First ionisation energy
- radium (Ra): 5.28 eV
- thallium (Tl): 6.11 eV